Computed values

Experimentally, GeI2 (P-6m2) has a volume of 32.94 Å³/atom (diffraction). With r2SCAN+rVV10, we obtain for germanium(II) iodide (Pnma, no. 62) an atomic volume of 36 Å3/atom.

In the lab, SnS2 (P-3m1) shows a static permittivity of 6.2 (along c). With PBEsol, we obtain for SnS2 (I-42d) a static dielectric constant ε0 of 10.

With r²SCAN, we obtain for Sr5Ga5Si3H2 (R3m, no. 160) a theoretical density of 4.22 g/cm^3, a cohesive energy of the solid of 3.35 eV per atom and a density of states at the Fermi level of 0.292 per eV per atom.

In the lab, Ga2S3 (Cc) shows a cohesive energy of 3.92 eV per atom (heats of formation). In the lab, Ga2S3 (α, monoclinic, Cc) shows a density of 3.74 g/cm³. With r2SCAN+rVV10, we obtain for Ga2S3 (C2221) (no spin) a theoretical density of 3.71 g/cm^3 and a cohesive energy of the solid of 3.86 eV per atom.

Calculations on PtCd2Zn2 (Pn-3m, no. 224) with r²SCAN yield a formation energy of -0.2 eV per atom.

Calculations on LuPdTe (F-43m, no. 216) with r2SCAN+rVV10 yield an atomic volume of 23 Å3/atom.

With r2SCAN+D4, we obtain for Bi2AlTe2Br5 (P-1) a theoretical density of 5.47 g/cm^3 and an energy above the convex hull of competing phases of 12 meV/atom.

With r2SCAN+D4, we obtain for Si3H(NH2)NCl7 (P1, no. 1) a theoretical density of 1.82 g/cm^3 and an energy above the convex hull of competing phases of 57 meV/atom.

With r²SCAN, we obtain for La2EuO2F4 (P-3m1, no. 164) a theoretical density of 6.17 g/cm^3, an energy above the convex hull of competing phases of 2 meV/atom and a cohesive energy of the solid of 6.27 eV per atom.

With LDA, we obtain for ordered Zn0.5Cd0.5Se (P-4m2, no. 115) an atomic volume of 24 Å3/atom.

Calculations on Ba2Sb3 (Fmmm, no. 69) with PBE yield an atomic volume of 37 Å3/atom.

With PBEsol, we obtain for ordered Ti0.5Zr0.5Ni (Fm-3m, no. 225) (fixed TiNi2Al cell) a total magnetic moment per atom of 0.0 μB per atom.

Calculations on orthorhombic BaI2 (Pnma) with HSE06@PBE yield a calculated VBM–CBM gap of 4.1 eV.

Calculations on caesium hexafluoroiridate(IV) (P-3m1, no. 164) with r²SCAN yield a calculated minimum direct energy gap of 0.64 eV.

Calculations on Mg3CdTe4 (P-43m) with PBEsol yield an atomic volume of 34 Å3/atom.

With r²SCAN, we obtain for La4Cu5Sb8 (P4mm, no. 99) a theoretical density of 7.45 g/cm^3, an energy above the convex hull of competing phases of 25 meV/atom, a cohesive energy of the solid of 4.03 eV per atom and a density of states at the Fermi level of 0.20 per eV per atom.